LaAuTe [Pnma, no. 62]; DFT (r2SCAN); average volume per atom: 29.3 Å3/atom
cubic perovskite cesium tin fluoride; DFT (r2SCAN); average volume per atom: 21.2 Å3/atom; vs observed: CsSnF3 (P21/c): volume = 22.72 Å³/atom (296 K, diffraction)
Al(OH)F₂ [C2/m, no. 12]; DFT (r2SCAN); average volume per atom: 10.9 Å3/atom
B3 aluminum phosphide, at 1.5 GPa; PET-MAD-S 1.6 (machine-learned potential); average volume per atom: 20.2 Å3/atom
GaAl₂N₂As [I-4m2, no. 119]; DFT (PBEsol); average volume per atom: 14.1 Å3/atom
Hg₆TaTe₄F₉ [P3m1, no. 156]; DFT (r2SCAN); average volume per atom: 26.2 Å3/atom
TiCuSiP [P4/nmm, no. 129]; DFT (r2SCAN); average volume per atom: 13.6 Å3/atom
BaMgH₂F₂ [Cmc2₁, no. 36]; r2SCAN+rVV10; average volume per atom: 14.2 Å3/atom
β-strontium cyanamide, -1.6% biaxial strain in the (0001) plane; DFT (PBEsol); average volume per atom: 16.6 Å3/atom; vs observed: unstrained SrCN2 (R-3m): volume = 17.12 Å³/atom (293 K, diffraction)
ZrOs [Pm-3m]; revTPSS; average volume per atom: 17.2 Å3/atom; vs observed: volume = 17.37 Å³/atom (diffraction)
LuIn5P6S24 [C2], no spin; r2SCAN+rVV10; average volume per atom: 24.2 Å3/atom
NaP₃ [R-3m, no. 166]; DFT (PBEsol); average volume per atom: 30.4 Å3/atom